Reported measurements

- KAlSi2O6 (leucite, I41/a, 160 atoms per cell): unit cell volume (lab-measured) 2332 Å³
- ErH10C5NO8 (P21, Z = 2, 290 K, diffraction): unit cell volume (lab-measured) 457.2 Å³